DFT (PBEsol) gives EuF3 (Pnma) a lattice constant a of 6.589 Å, a unit-cell parameter b of 6.993 Å and a c lattice constant of 4.359 Å. Experimentally, it has a = 6.623, b = 7.018, c = 4.396 Å (293 K, X-ray diffraction, on the paper's own axes).